B2 LiHg by LDA → density of states within about 0.2 eV of the Fermi energy 0.283 states/eV per atom, Fermi-surface average of v_F 12.57 10⁵ m/s
TaTiMo (P3m1, trigonal) by AM05 → density of states within about 0.2 eV of the Fermi energy 1.123 states/eV per atom
RuAg (R-3m, rhombohedral) by r²SCAN → density of states within about 0.2 eV of the Fermi energy 1.300 states/eV per atom, Fermi-surface average of v_F 3.748 10⁵ m/s, Drude plasma energy ħω_p averaged over directions 7.295 eV, Drude plasma frequency for light polarized in the basal plane 7.892 eV, intraband plasma frequency ω_p (E ∥ c) 5.923 eV, direction-averaged ρλ 5.149 10⁻¹⁶ Ω m²
Ti₂AlB (P6₃/mmc, hexagonal) by GGA-PBEsol → density of states within about 0.2 eV of the Fermi energy 0.696 states/eV per atom, Hill-averaged shear modulus G_H 75.32 GPa, Hill-averaged Young's modulus 185.9 GPa, elastic stiffness constant C11 210.4 GPa, elastic stiffness constant C12 82.74 GPa, elastic stiffness constant C13 59.21 GPa
L12 Ni₃Ge, on the lattice of Ni3Si by WC (remark: doubtful: the average over energy may be far from the value at the Fermi level itself, and can even change the other way) → density of states within about 0.2 eV of the Fermi energy 0.543 states/eV per atom, Fermi-surface average of v_F 1.528 10⁵ m/s
CoCu₂Al (P4/mmm, tetragonal) by GGA-PBE (remark: doubtful) → density of states within about 0.2 eV of the Fermi energy 0.488 states/eV per atom
CsCl-type RuAl, -2.25% biaxial strain in the (111) plane by GGA-PBE → density of states within about 0.2 eV of the Fermi energy 0.777 states/eV per atom, Fermi-surface average of v_F 5.596 10⁵ m/s, Drude plasma energy ħω_p averaged over directions 7.865 eV, Drude plasma frequency for light polarized in the basal plane 7.938 eV, intraband plasma frequency ω_p (E ∥ c) 7.716 eV, direction-averaged ρλ 5.546 10⁻¹⁶ Ω m²
Y2C (R-3m), -3% uniaxial strain along [0001] by r²SCAN → density of states within about 0.2 eV of the Fermi energy 0.766 states/eV per atom, Fermi-surface average of v_F 2.104 10⁵ m/s, Drude plasma energy ħω_p averaged over directions 2.025 eV, Drude plasma frequency for light polarized in the basal plane 2.290 eV, intraband plasma frequency ω_p (E ∥ c) 1.343 eV, direction-averaged ρλ 23.92 10⁻¹⁶ Ω m²
Ir2CS (P63/mmc) by r²SCAN → density of states within about 0.2 eV of the Fermi energy 0.542 states/eV per atom
TiMoN (I41md) by GGA-PBEsol → density of states within about 0.2 eV of the Fermi energy 0.820 states/eV per atom, Drude plasma energy ħω_p averaged over directions 3.156 eV, Drude plasma frequency for light polarized in the basal plane 3.509 eV, intraband plasma frequency ω_p (E ∥ c) 2.294 eV, direction-averaged ρλ 12.77 10⁻¹⁶ Ω m², in-plane ρλ product 10.82 10⁻¹⁶ Ω m²
VCl₂ (Fm-3m, cubic) by GGA-PBEsol → density of states within about 0.2 eV of the Fermi energy 0.714 states/eV per atom, Fermi-surface average of v_F 2.062 10⁵ m/s, DOS spin polarization near E_F 100 %, maximum atom-resolved spin moment 2.582 μB
LaRu₂P₂ (I4/mmm, tetragonal), on the lattice of LaNi2P2 by GGA-PBEsol → density of states within about 0.2 eV of the Fermi energy 0.449 states/eV per atom
rock-salt LaP (Fm-3m, cubic), +1.5% uniaxial strain along [001], other dimensions held by GGA-PBE → density of states within about 0.2 eV of the Fermi energy 0.099 states/eV per atom
RuO2 (P42/mnm), +2.25% uniaxial strain along [110], other dimensions held by GGA-PBEsol → density of states within about 0.2 eV of the Fermi energy 0.603 states/eV per atom, Drude plasma energy ħω_p averaged over directions 3.586 eV, direction-averaged ρλ 11.69 10⁻¹⁶ Ω m², total energy per atom referenced to zero strain 8.146 meV atom⁻¹, uniaxial stress (+ tensile, − compressive) 10.88 GPa; vs lab value: unstrained RuO2 (P42/mnm): plasma energy 5.22 eV (Drude term of Drude-Lorentz fit, bulk)
blue gold (AuIn₂) by GGA-PBE → density of states within about 0.2 eV of the Fermi energy 0.350 states/eV per atom, Fermi-surface average of v_F 11.69 10⁵ m/s
Pt₂Si (I4/mmm, tetragonal), +1.5% biaxial strain in the (001) plane by GGA-PBEsol → density of states within about 0.2 eV of the Fermi energy 0.339 states/eV per atom, Fermi-surface average of v_F 7.887 10⁵ m/s, Drude plasma energy ħω_p averaged over directions 6.840 eV, Drude plasma frequency for light polarized in the basal plane 5.984 eV, intraband plasma frequency ω_p (E ∥ c) 8.290 eV, direction-averaged ρλ 10.93 10⁻¹⁶ Ω m²
AlB2-type VB2 (P6/mmm) by LAK → density of states within about 0.2 eV of the Fermi energy 0.371 states/eV per atom, Fermi-surface average of v_F 5.282 10⁵ m/s
AlGaNAs (Pmm2, orthorhombic) by PW91 → density of states within about 0.2 eV of the Fermi energy 0.155 states/eV per atom, Fermi-surface average of v_F 4.557 10⁵ m/s
ZrHfN₂ (P-6m2, hexagonal) by GGA-PBEsol → density of states within about 0.2 eV of the Fermi energy 0.259 states/eV per atom, Hill-averaged shear modulus G_H 162.6 GPa, Hill-averaged Young's modulus 406.7 GPa, elastic stiffness constant C11 523.8 GPa, elastic stiffness constant C12 151.1 GPa, elastic stiffness constant C13 134.3 GPa
bcc K by r²SCAN → density of states within about 0.2 eV of the Fermi energy 0.671 states/eV per atom, Fermi-surface average of v_F 9.069 10⁵ m/s
TiNbWAl₅ (P4/mmm, tetragonal) by r²SCAN → density of states within about 0.2 eV of the Fermi energy 0.441 states/eV per atom
rock-salt SnAs (Fm-3m), +2% uniaxial strain along [001] by LDA → density of states within about 0.2 eV of the Fermi energy 0.316 states/eV per atom, Fermi-surface average of v_F 14.84 10⁵ m/s
Y₂Al₂GeSi (Amm2, orthorhombic), at 16 GPa by GGA-PBEsol → density of states within about 0.2 eV of the Fermi energy 0.266 states/eV per atom
YSi2 (P6/mmm) by LDA → density of states within about 0.2 eV of the Fermi energy 0.614 states/eV per atom, Fermi-surface average of v_F 6.722 10⁵ m/s
B2 MgAg (Pm-3m, cubic), +4.5% biaxial strain in the (001) plane by LDA → density of states within about 0.2 eV of the Fermi energy 0.281 states/eV per atom, Fermi-surface average of v_F 12.68 10⁵ m/s, total energy per atom referenced to zero strain 20.71 meV atom⁻¹
VNbN₂ (P-6m2, hexagonal) by GGA-PBE → density of states within about 0.2 eV of the Fermi energy 0.153 states/eV per atom, Fermi-surface average of v_F 2.410 10⁵ m/s
Hf2NbC2N (I4mm), on the lattice of Hf2ZrC2N by rev-vdW-DF2 → density of states within about 0.2 eV of the Fermi energy 0.302 states/eV per atom
Cu₂PbNP (P4/mmm, tetragonal) by LDA (VWN) → density of states within about 0.2 eV of the Fermi energy 0.660 states/eV per atom
RuAl2 (P4/mmm) by GGA-PBEsol → density of states within about 0.2 eV of the Fermi energy 0.366 states/eV per atom, Fermi-surface average of v_F 8.184 10⁵ m/s, Drude plasma energy ħω_p averaged over directions 6.457 eV, Drude plasma frequency for light polarized in the basal plane 6.918 eV, intraband plasma frequency ω_p (E ∥ c) 5.420 eV, direction-averaged ρλ 10.21 10⁻¹⁶ Ω m²
fcc Ir (Fm-3m, cubic), at 2.5 GPa by GGA-PBE → density of states within about 0.2 eV of the Fermi energy 0.949 states/eV per atom, Fermi-surface average of v_F 7.656 10⁵ m/s, Drude plasma energy ħω_p averaged over directions 10.44 eV, direction-averaged ρλ 3.729 10⁻¹⁶ Ω m²; vs lab value: Ir (Fm-3m): product of resistivity and mean free path 3.8 10⁻¹⁶ Ω m² (film, 295 K, by Fuchs' model, Fuchs-Sondheimer fit of resistivity against thickness)
ScZn (Fd-3m, cubic) by WC → density of states within about 0.2 eV of the Fermi energy 1.490 states/eV per atom, Fermi-surface average of v_F 1.947 10⁵ m/s
L12 MnPt3 (Pm-3m), at 6 GPa by GGA-PBE → density of states within about 0.2 eV of the Fermi energy 0.786 states/eV per atom, Fermi-surface average of v_F 4.180 10⁵ m/s, DOS spin polarization near E_F 30.22 %, maximum atom-resolved spin moment 3.700 μB; vs lab value: MnPt3 (Pm-3m) at ambient pressure: ordered moment 3.6 μB (for Mn, 77 K, neutron diffraction with magnetization)